First-principles data

## K₃PrNd₂S₆ (C2/m)
r2SCAN+rVV10 results
hole mass (along a): 0.71 m_e
hole mass (along b): 0.71 m_e
hole mass (normal to the ab plane): 3.3 m_e

## Y2CoAl3 (P63/mmc)
r²SCAN results
states at the Fermi level: 0.50 per eV per atom

## LaCuGa₃ (I4mm)
r²SCAN results
volume: 19.1 Å³/atom
measured: volume = 19.17 Å³/atom (293 K, diffraction)

## Li4MnSi2O7 (Cc)
r2SCAN+U shifted to the HSE06 gap results
refractive index at 589 nm (at 34° from c): 1.64
refractive index at 589 nm (along b): 1.65
refractive index at 589 nm (at 39° from a): 1.65

## amorphous AlN, Au on Al's site, mean over sites, Fermi level at the valence band's top, against fcc Au and fcc Al
r²SCAN results
remark: the same calculation in HSE06 failed its lab check in oxides; a learned potential made the glass
formation energy (charge +1): 7.04 eV
formation energy (charge 0): 7.14 eV
formation energy (charge -1): 7.93 eV
formation energy (charge -2): 9.12 eV

## NiCr₂TiO₆ (R3)
r2SCAN+U shifted to the HSE06 gap results
refractive index at 589 nm (across c): 2.36
refractive index at 589 nm (along c): 2.33

## MgAl₆O₁₀ (Cm)
r²SCAN results
remark: without LO-TO splitting
highest zone-center phonon frequency: 923 cm-1

## Ho3N2Se (P63/mmc)
PBEsol with the coupling to phonons results
Sommerfeld coefficient γ: 3.19 mJ/(mol K²)

## NbP₄O₁₂ (Pbcn)
r²SCAN results
density: 2.86 g/cm³
energy above competing phases: 27 meV/atom
cohesive energy: 5.50 eV/atom

## C₂N₂H₅Cl (Cmc2₁), two-dimensional structure, thickness 1 layer
rVV10 results
cleavage energy: 0.27 J/m2

## SrPt2Al2 (I4/mmm)
r²SCAN results
states at the Fermi level: 0.41 per eV per atom

## LaCrO4Cl (C2/m)
r²SCAN results
volume: 18.2 Å³/atom